DFT results

Task: estimate the r²SCAN with HSE06 band edges result for nitrogen substituting for oxygen in inverse spinel MgGa2O4 [#74] (site 8i at 0.24 0.25 0.0).
Answer: unpaired electrons (charge +1) 2, unpaired electrons (charge 0) 1 and unpaired electrons (charge -1) 0.00

Q: What does DFT-LDA give for As1 Fe2 P1 Te2 [#2] (remark: doubtful: it includes the strain energy of another functional's geometry)?
A: The formation energy is -0.5 eV per atom.

Q: What does r²SCAN+rVV10 give for a (11-2) slab of Ag1 B1 Cd1 S3 [#9] (remark: perhaps lowered by a distortion)?
A: The surface energy is 0.5 J/m².

Q: What does r²SCAN+rVV10 give for H1 In1 K1 [#166]?
A: The absorption of a small sphere in water (400 to 700 nm) is 16 μm²/μm³ and the absorption of a small sphere in water (700 to 1350 nm) is 3.4 μm²/μm³.

Q: What does r2SCAN meta-GGA give for NbSbP2O10 [P4mm] (+0.8% biaxial strain in the (001) plane)?
A: The static dielectric constant is 12.

Task: estimate the r²SCAN with spin–orbit coupling result for hole carriers in Ni3 S8 Ta2 [#55] (remark: The undoped crystal's own electrons and holes change the coefficient by 10 μV/K or more up to 10¹⁹ per cm³ at 600 K and up to 10²⁰ at 900 K, and the second set's often at heavier doping and lower temperature too. Those values, of which some even have their sign reversed, hang on the gap, and on giving electrons and holes the same relaxation time. r2SCAN usually makes a gap too narrow).
Answer: highest power factor over relaxation time (300 K) 8.8 ×10¹⁰ W/(m K² s), highest power factor over relaxation time (600 K) 15 ×10¹⁰ W/(m K² s) and highest power factor over relaxation time (900 K) 22 ×10¹⁰ W/(m K² s)

Task: estimate the r2SCAN meta-GGA result for B2 Co1 Mn4 Si1 [#38].
Answer: volume 10 Å³ per atom

Task: estimate the r2SCAN meta-GGA result for Au2 Zn1 Zr1 [#225].
Answer: unscreened plasma energy of free electrons 5.53 eV, lowest plasmon 12.72 eV, sunlight absorbed by an opaque piece 43 %, daylight through a 10 nm film 29 % and mean interband ε2 from 800 to 2500 nm 25

Task: estimate the r2SCAN meta-GGA result for Ge2 Ti8 V1 [#12].
Answer: states at the Fermi level 0.81 per eV per atom

Q: What does SevenNet-l3i5 (machine-learned potential) give for F1 H1 O1 Zn1 [#62]?
A: The formation energy is -1.6 eV per atom.

Q: What does HSE06+D3(BJ) give for C12H16CdN2O8 [#12] (at 6 GPa)?
A: The volume is 8 Å³ per atom.
In the lab, C12H16CdN2O8 (C2/m) at ambient pressure shows a volume of 9.86 Å³/atom (293 K, diffraction).

Task: estimate the r²SCAN+rVV10 result for I1 N1 Zr1 [#166].
Answer: rms displacement along one axis at 0 K (Zr) 0.033 Å, rms displacement along one axis at 0 K (N) 0.052 Å and rms displacement along one axis at 0 K (I) 0.037 Å

Q: What does SevenNet-0 (machine-learned potential) give for As1 Cd1 F6 Rb1 [#149]?
A: The lowest optical phonon at the zone centre (negative if imaginary) is -152.8 cm⁻¹.

Q: What does r2SCAN meta-GGA give for the (110) surface of CuRh(SO4)2 [C2/m] (ending in O over S and 3 O)?
A: The tensile surface stress averaged over directions is 1.5 N/m.

Q: What does r²SCAN+rVV10 and r²SCAN give for Cs1 S4 Si1 Tm1 [#19]?
A: The elastic constant (C44) is 12.0 GPa, the elastic constant (C55) is 6.6 GPa and the elastic constant (C66) is 17.9 GPa.

Q: What does r2SCAN meta-GGA give for Ir2 Mn1 Ti1 [#225]?
A: The states at Fermi level with spin-orbit coupling is 0.13 per eV per atom and the cohesive energy with spin-orbit coupling is 5.93 eV/atom.

Task: estimate the r²SCAN+rVV10 result for the orthorhombic TiP2S6(100)/hexagonal ZnO(11-20) interface.
Answer: work of separation 0.466 J/m², shortest distance across 1.57 Å and interface dipole 0.322 eV

Task: estimate the HSE06 hybrid DFT result for Na2MgSi3O8 [P21].
Answer: electronic permittivity 2.29, lowest optical vibration at Γ 68 cm⁻¹ and highest vibration at Γ, with the longitudinal shift 1180 cm⁻¹

Q: What does r2SCAN meta-GGA give for Th5Pb3 [P63/mcm]?
A: The electrons per atom (filled shells, Pb 6p) is 2.7 and the band centre from the Fermi level (filled shells, Pb 6p) is -2.08 eV.

Q: What does r2SCAN meta-GGA give for wolframite-type ScNbO4 (at 300 K)?
A: The frequency below which heat is carried (50%) is 89 cm-1 and the frequency below which heat is carried (90%) is 276 cm-1.

Task: estimate the r²SCAN+rVV10 result for S2 Ta1 [#12].
Answer: mean Bader charge (Ta) 1.95 e and mean Bader charge (S) -0.98 e

Task: estimate the r²SCAN+rVV10 result for Sb4 Sn3 [#215].
Answer: field gradient Vzz (Sn) 1.24 ×10²¹ V/m², field gradient's asymmetry (Sn) 0.00, field gradient Vzz (Sb) -7.61 ×10²¹ V/m², field gradient's asymmetry (Sb) 0.00, quadrupole coupling size (Sb) 99.9 MHz and highest NQR line (Sb) 30.0 MHz

Task: estimate the r²SCAN with spin–orbit coupling result for hole carriers in Na1 S2 Tm1 [#166].
Answer: highest power factor over relaxation time (300 K) 12 ×10¹⁰ W/(m K² s), highest power factor over relaxation time (600 K) 35 ×10¹⁰ W/(m K² s) and highest power factor over relaxation time (900 K) 56 ×10¹⁰ W/(m K² s)

Task: estimate the HSE06 hybrid DFT result for As2 B3 P2 Sb1 [#156] (on the lattice of AlB3P2As2).
Answer: lowest optical phonon at the zone centre (negative if imaginary) -62.79 cm⁻¹

Task: estimate the HSE06 hybrid DFT result for Cm3SbO7 [Cmcm].
Answer: calculated band gap 3.5 eV

Q: What does r²SCAN+rVV10 give for Ba1 F12 Os2 [#2]?
A: The volume is 14 Å³ per atom.

Q: What does r²SCAN+U+rVV10 give for Hf1 I6 Ti1 [#12]?
A: The largest spin moment within a sphere is 1.52 μB.

Task: estimate the HSE06 hybrid DFT result for a (010) slab of As2 Ba1 Ca1 Cd1 [#36] (8.8 Å film).
Answer: calculated band gap 1.1 eV

Q: What does r2SCAN meta-GGA give for Co3Pd4 [C2/m]?
A: The electrons per atom (filled shells, Co 3d) is 7.6, the band centre from the Fermi level (filled shells, Co 3d) is -2.79 eV, the electrons per atom (filled shells, Pd 4d) is 9.3 and the band centre from the Fermi level (filled shells, Pd 4d) is -3.23 eV.

Q: What does LDA (VWN) give for Al1 Cu1 La1 Si2 [#107]?
A: The calculated band gap is 0.0 eV.

Task: estimate the r2SCAN meta-GGA result for Ag2 In1 Sc4 Zn1 [#166] (remark: metallic, and in good metals electrons carry most of the heat).
Answer: bulk over shear modulus 2.48, longitudinal sound speed 4.64 km/s, transverse sound speed 2.38 km/s, mean sound speed 2.66 km/s, Debye temperature 291 K and minimum lattice thermal conductivity 0.70 W/(m K)

Task: estimate the r2SCAN meta-GGA result for Ba6 Mg23 Si1 [#225].
Answer: density 2.61 g/cm³, energy above competing phases 51 meV/atom, cohesive energy 1.94 eV/atom and states at Fermi level 0.53 per eV per atom